Computed values

Compound	Symmetry	System	Functional	Remark	Result	observed
amorphous Si93Mg7 oxide	-	-	a learned potential	-	density 2.209 g/cm3; atomic number density 66.394 atoms/nm³; mean cationic coordination number 4.025	-
Cu1 Ga2 Pd1 Sc4	No. 166	-	r²SCAN	-	average Bader charge of Sc 1.51 e; average Bader charge of Pd -1.69 e; average Bader charge of Cu -1.27 e; average Bader charge of Ga -1.53 e	-
B13C2(0001) [R-3m] on a Sr3P2O8(0001) [R-3m] substrate	-	-	r²SCAN+rVV10	this method failed a lab check: work of separation	interfacial work of separation 1.46 J m⁻²	-
CsMgUBr6	P-31c	-	r²SCAN+U	-	Mg quadrupolar coupling magnitude 0.735 MHz; highest Mg NQR frequency 0.221 MHz; zz component of the Br electric-field-gradient tensor in its principal axis system -9.70 ×10²¹ V/m²; η_Q(Br) 0.52; Br quadrupolar coupling magnitude 72.4 MHz; highest Br NQR frequency 37.8 MHz	-
B2 C1 S1	No. 122	electron transport	HSE06 + SOC	-	Seebeck coefficient (1e+18 cm⁻³ doping, 300 K) -454 μV/K; Seebeck coefficient (1e+19 cm⁻³ doping, 300 K) -259 μV/K; Seebeck coefficient (1e+20 cm⁻³ doping, 300 K) -102 μV/K; Seebeck coefficient (1e+21 cm⁻³ doping, 300 K) -26 μV/K	-
Ca1 Mn4 S8	No. 166	-	r²SCAN	-	DOS at E_F 0.35 per eV per atom	-
WSe2(0001) [P63/mmc]/Mg2Sn(111) [Fm-3m] stack	-	-	r²SCAN+rVV10 with HSE06 band edges	-	valence band lineup (film measured from the substrate) -1.08 eV; conduction band lineup (film measured from the substrate) 0.29 eV	-
La2SnS5	Pbam	-	r²SCAN + SOC	The undoped crystal's own electrons and holes change the coefficient by 10 μV/K or more up to 10¹⁸ per cm³ at 300 K, up to 10¹⁹ at 600 K and up to 10²⁰ at 900 K, and the second set's often at heavier doping and lower temperature too. Those values, of which some even have their sign reversed, hang on the gap, and on giving electrons and holes the same relaxation time. r2SCAN usually makes a gap too narrow. HSE06 gives these bands a gap of 0.60 eV	ratio of a-axis electrical conductivity to relaxation time at 300 K without doping 0.030 ×10¹⁸ per Ω m s; ratio of a-axis electrical conductivity to relaxation time at 600 K without doping 0.51 ×10¹⁸ per Ω m s; ratio of a-axis electrical conductivity to relaxation time at 900 K without doping 1.5 ×10¹⁸ per Ω m s; conductivity-to-relaxation-time ratio (undoped, b direction, 300 K) 0.022 ×10¹⁸ per Ω m s; conductivity-to-relaxation-time ratio (undoped, b direction, 600 K) 0.43 ×10¹⁸ per Ω m s; conductivity-to-relaxation-time ratio (undoped, b direction, 900 K) 1.4 ×10¹⁸ per Ω m s	-
In3 La1 Zn1	No. 107	-	r²SCAN	-	Zn quadrupolar coupling magnitude 0.938 MHz; highest Zn NQR frequency 0.282 MHz	-
C4H4BrCsN2O3	No. 14	-	r²SCAN+rVV10	-	average Bader charge of Cs 0.89 e; average Bader charge of C 1.25 e; average Bader charge of O -1.24 e; average Bader charge of N -1.34 e; average Bader charge of H 0.32 e; average Bader charge of Br -0.77 e	-
titanite-type CaGe2O5	No. 15	aluminum-on-germanium substitution, at (0, 0, 0), Wyckoff 4a	r²SCAN with HSE06 band edges	further charges may be stable	(-1/0) level relative to the valence band maximum 1.67 eV; (-1/0) level's depth below the conduction band minimum 2.96 eV	-
C7H9Cl2GaN	No. 12	-	r²SCAN+rVV10 shifted to the HSE06 gap	-	threshold energy for direct absorption of 1 per micrometer 4.87 eV; calculated absorption onset energy minus bandgap 0.68 eV; threshold energy for direct absorption of 10 per micrometer 4.92 eV; α at 589 nm (direct transitions only) 0.00 per μm; ideal PCE at 0.5 μm absorber thickness (direct transitions only) 0.0 %	-
chalcopyrite MgSiP2	-	electron transport	r²SCAN + SOC	-	Seebeck coefficient (1e+18 cm⁻³ doping, 600 K) -453 μV/K; Seebeck coefficient (1e+19 cm⁻³ doping, 600 K) -260 μV/K; Seebeck coefficient (1e+20 cm⁻³ doping, 600 K) -106 μV/K	-
Ga2 Mg2 S3 Te2	No. 164	-	r²SCAN+rVV10	-	energy offset between the first and second valence bands 0.00 eV	-
Ba1 Se3 Ti1	No. 9	-	r²SCAN	-	r²SCAN energy gap without spin-orbit interaction 0.23 eV	Ba1 Se3 Ti1 (P31c): band gap = 0.2 eV (lowest absorption edge in polarised infrared transmission)
film of NbGa3(001) [I4/mmm] on WO3(001) [P4/nmm]	-	-	r²SCAN+rVV10 with HSE06 band edges	this method failed a lab check: a barrier's change between two metals on one substrate	barrier height Φ_Bn -0.96 eV; barrier height Φ_Bp 2.63 eV	-